Computed values

| formula | space group | system | theory | volume per atom [Å3/atom] | experiment |
|---|---|---|---|---|---|
| Si₂CSn | Fmm2, No. 42 | +1% strain applied along the [001] axis | PET-OMat-S (machine-learned potential) | 19.1 | - |
| PdCu₂H₂ | I4/mmm, No. 139 | - | PBE | 9.1 | - |
| BaAg2SnS4 | I222 | - | r²SCAN+rVV10 | 24.7 | volume 24.78 Å³/atom (diffraction) |
| ZrCuKS₃ | Cmcm, No. 63 | - | r2SCAN | 21.6 | - |
| ordered Cs₀.₇₅K₀.₂₅Cl | Pm3̄m, No. 221 | - | PBE | 41.7 | - |
| fluorite CdF2 | Fm-3m | - | BLYP+D3 | 13.9 | volume 13.03 Å³/atom (diffraction) |
| Na2O | Fm-3m | at 15 GPa | PBE+D3 | 11.4 | Na2O (Fm-3m) at ambient pressure: volume 14.25 Å³/atom (diffraction) |
| K2NiF4-type SnBa₂O₄ | - | - | PET-OMat-S (machine-learned potential) | 17.1 | volume 16.17 Å³/atom (diffraction) |
| PbIn₃Sr | I4̄m2, No. 119 | - | PBEsol | 30.3 | - |
| Ba₂N | R3̄m, No. 166 | under 0.5 GPa pressure | PET-OMat-S (machine-learned potential) | 33.7 | Ba2N (R-3m) at ambient pressure: volume 35.03 Å³/atom (293 K, diffraction) |
| SnCoY | Pnma, No. 62 | NM calculation | r2SCAN | 20.1 | - |
| KSi3P3 | Pmn21 | - | r²SCAN+rVV10 | 23.4 | - |
| Ti₃Sc₂CN₄ | R3̄m, No. 166 | - | r2SCAN | 10.4 | - |
| SrTiF6 | R-3 | - | PBE0 | 13.2 | - |
| V2SnC MAX phase | P63/mmc | - | r2SCAN | 13.5 | - |
| SnCd₃Se₄ | P4/mmm, No. 123 | - | PBE | 24.6 | - |
| ordered K₀.₅Na₀.₅AlS₂ | I4̄, No. 82 | - | r²SCAN+rVV10 | 23.2 | - |
| wurtzite AlN | P63mc | +1% biaxial strain in the (0001) plane | r2SCAN | 10.5 | unstrained AlN (P63mc): volume 10.43 Å³/atom (diffraction) |
| CaF2-type Ga₂Pt | - | - | PET-OMAD-S (machine-learned potential) | 17.3 | volume 17.21 Å³/atom (diffraction) |
| TiTl₄Te₄ | P2₁/c, No. 14 | - | r²SCAN+rVV10 | 35.1 | - |
| B1 MgSe | - | under 1.5 GPa pressure | PBEsol | 19.8 | - |
| ordered SrMg₀.₇₅Hg₀.₂₅ | Im3̄m, No. 229 | - | r2SCAN | 35.2 | - |
| rock salt SrSe | Fm3̄m, No. 225 | - | PBEsol | 29.7 | volume 30.23 Å³/atom (diffraction) |
| full-Heusler MnRu₂Sb | - | - | PBE | 15.2 | - |
| HgK₄P₂ | R3̄m, No. 166 | - | LDA | 32.5 | volume 35.78 Å³/atom (diffraction) |
| A-type Y₂O₃ | P3̄m1, No. 164 | - | PBEsol | 13.2 | Y2O3 (Ia-3): volume 14.91 Å³/atom (diffraction) |
| FeNbSb | F4̄3m, No. 216 | - | LDA | 16.7 | - |
| zinc blende HgSe | F4̄3m, No. 216 | under 8 GPa pressure | PBEsol | 25.8 | HgSe (F-43m) at ambient pressure: volume 27.98 Å³/atom (diffraction) |
| B₂NAs | P4̄m2, No. 115 | - | PBE+D3(BJ) | 9.5 | - |
| Cu₂RbO₂ | Cmcm, No. 63 | - | r2SCAN | 15.3 | - |
| BeZrB | P6̄m2, No. 187 | - | r2SCAN | 11.8 | - |
| TiHf₂C₃ | P3̄m1, No. 164 | - | r2SCAN | 11.7 | - |